Computed values

formula	symmetry	system	measured	theory	remark	result
Ga₃Y₁₀As₃	P-62m	-	-	DFT (r2SCAN)	-	calculated bandgap 0.00 eV
ZnCuNi₆	P-6m2	-	-	DFT (r2SCAN)	-	spectral width of the indefinite-permittivity range 0.00 eV; mean interband ε″ (800–2500 nm) 48
MoNb₅	Cmmm	-	-	DFT (r2SCAN)	-	single-crystal elastic constant C44 8.7 GPa; single-crystal elastic constant C55 6.0 GPa; single-crystal elastic constant C66 67.4 GPa
NbPa₃Na₄N₈	R-3m	-	-	r²SCAN shifted to the HSE06 gap	-	refractive index n (λ → ∞) 2.58; electronic part of the relative permittivity (ε_el) 6.65; refractive index n (λ = 589 nm) 2.79; optical birefringence (λ → ∞) 0.541; double refraction for 589 nm light 0.675; absorption threshold for vertical transitions at α = 1 μm⁻¹ 2.92 eV
β-TeO₃	-	+1.6% uniaxial strain along [0001], other dimensions held	unstrained TeO3 (VF3-type rhombohedral (phase I, beta-TeO3), R-3c): band gap 3.25 eV (powder)	DD-PBE0	-	calculated bandgap 2.95 eV
CoBiS	Pmn21	-	-	DFT (r2SCAN)	-	volume per atom 18.2 Å3/atom
In4AsP3	Amm2	Ge on P's site, site 2b at 0.5 0 0.37, in the growth that favours it most	-	r²SCAN+rVV10 with HSE06 band edges	-	E_f(q = 0, E_F = E_VBM) 1.10 eV; E_f(q = -1, E_F = E_VBM) 1.24 eV
BaMgPt2Ga2	P-3m1	-	-	DFT (r2SCAN)	-	average Bader volume of Ba 27.9 Å3; average Bader volume of Mg 5.7 Å3; average Bader volume of Pt 29.7 Å3; average Bader volume of Ga 17.9 Å3
Pd₅VTe	P4/mmm	-	-	PBEsol+DMFT	-	calculated bandgap 0.00 eV
AuCs₄HCl₂	P2/m	+1% uniaxial strain along [010]	-	DFT (PBEsol)	-	lowest zone-center optical phonon frequency (negative if imaginary) 23.92 1/cm
Y₂Rb₂TeSe₃	P3m1	-	-	hybrid DFT (HSE06)	-	calculated E_g^dir 2.91 eV; calculated fundamental gap including spin–orbit effects 1.72 eV; calculated direct band gap with SOC 2.66 eV
Ca₃Sr₂As₄	P2₁/c	at 600 K	-	r²SCAN+rVV10	-	lattice thermal conductivity along the a axis within a single 100 nm grain 0.73 W/mK; κ_L along b in a single 100 nm grain 0.77 W/mK; intragranular κ_lat along the c axis (grain size 100 nm) 0.80 W/mK
junction between La₀.₅Y₀.₅Al₀.₅Sc₀.₅O₃ and AgTa₀.₅Nb₀.₅O₃, pseudomorphic on SrTiO₃(001)	-	-	-	a dielectric-dependent hybrid with spin–orbit coupling	this method failed a lab check: barrier for electrons	CBM of AgTa₀.₅Nb₀.₅O₃ relative to La₀.₅Y₀.₅Al₀.₅Sc₀.₅O₃ -3.13 eV
C₉H₉Cl₂N₃O₃S	P-1	-	-	r²SCAN+rVV10	-	E above hull 284 meV atom⁻¹; cohesive energy per atom 4.70 eV/atom; ρ_calc 1.75 g cm⁻³
CaPbC2O6	R-3	-	-	SCAN	-	directional harmonic mean hole mass ⟨1/m_h*⟩⁻¹ 3.093 m₀; median ħω of optical transitions 8.204 eV
Tb₂NdK₃Te₆	C2/m	-	-	hybrid DFT (HSE06)	4f levels left out	calculated E_g^dir 2.52 eV; calculated fundamental gap including spin–orbit effects 1.58 eV; calculated direct band gap with SOC 2.39 eV
Ce3O	P6322	-	-	DFT (r2SCAN)	-	volume per atom 25.0 Å3/atom
IrKF₆ (11-20) surface	R-3m	15.2 Å film	-	DFT (PBEsol)	-	magnetic moment per atom 0.25 μB/atom
Cu₂SrAs₂ (105) surface	I4/mmm	-	-	DFT (r2SCAN)	-	vacuum work function 3.50 eV
Al₃CuTi₄	P4/mmm	-	-	DFT (r2SCAN)	-	volume per atom 15.5 Å3/atom
ZnInGaSeS3	P1	-	-	DFT (r2SCAN)	-	Raman shift Δν̃ of the most intense peak 187 1/cm; area % of the strongest Raman peak 26; Raman scattering efficiency of the most intense mode 730 ×10⁻⁹ per cm per sr; total Raman scattering efficiency 2800 ×10⁻⁹ per cm per sr; average ion-clamped dielectric constant 5.73
Sr2Cu2ZrS5	C2/m	-	-	r²SCAN+rVV10	-	formation enthalpy -1.67 eV/atom
Pd₉Sb₂Te	P4/mmm	-	-	DFT (r2SCAN)	-	electronic density of states N(E_F) with SO coupling 0.72 per eV per atom
Ga3AlSbAs3	Pmm2	-	-	DFT (PBEsol)	-	lowest zone-center optical phonon frequency (negative if imaginary) 60.47 1/cm; κ_l,avg (300 K) 22.02 W/mK; average lattice thermal conductivity of the isotopically pure crystal at 300 K 22.38 W/mK